Computed values

When amorphous Si0.6Ta0.4O1.89N0.21 on 4H-SiC is calculated with r²SCAN with hybrid band edges (remark: a learned potential made the glass; this method failed a lab check: barrier for electrons), the conduction band offset (CBO, Si<sub>0.6</sub>Ta<sub>0.4</sub>O<sub>1.89</sub>N<sub>0.21</sub> relative to 4H-SiC) is 1.05 eV.
Experimentally, YRh2 (Fd-3m) has a formation enthalpy of -196.2 kJ/mol (powder, direct synthesis calorimetry at 1473 K). We ran r2SCAN meta-GGA on hexagonal YRh<sub>2</sub> (P6<sub>3</sub>/mmc, No. 194) and found that its E<sub>f</sub> is -0.74 eV/atom.
When monoclinic Ca<sub>3</sub>ZnO<sub>4</sub> (Pm, No. 6) is calculated with GGA-PBEsol, the K<sub>0</sub> is 94 GPa.
We ran r2SCAN meta-GGA on cubic Ba<sub>2</sub>LuSbO<sub>6</sub> (Fm-3m, No. 225) (at 600 K) and found that its phonon frequency at which cumulative κ<sub>lat</sub> reaches 50% of the total is 74 cm-1 and its phonon frequency at which cumulative κ<sub>lat</sub> reaches 90% of the total is 209 cm-1.
We ran r²SCAN+U on triclinic CuMg<sub>2</sub>V<sub>2</sub>O<sub>8</sub> (P-1, No. 2) and found that its magnetization M is 0.00 μB/atom.
When the monoclinic Sr<sub>3</sub>Si<sub>2</sub>As<sub>4</sub>(001) surface (C2/c, No. 15) (Si-terminated, with As beneath) is calculated with r²SCAN+rVV10, the Si surface-atom displacement along the outward normal, referenced to the slab center is -0.53 angstrom.
We ran r²SCAN+rVV10 on cubic SrAu<sub>2</sub>Bi (Fm-3m, No. 225) and found that its shortest Au–Bi bond length is 3.16 angstrom and its shortest Sr–Au bond length is 3.16 angstrom.
We ran GGA-PBEsol on CaRhGeSi2 (I4mm) (on the lattice of SrRhGeSi2) and found that its product of resistivity and electron mean free path along the c direction is 15.04 10⁻¹⁶ Ω m².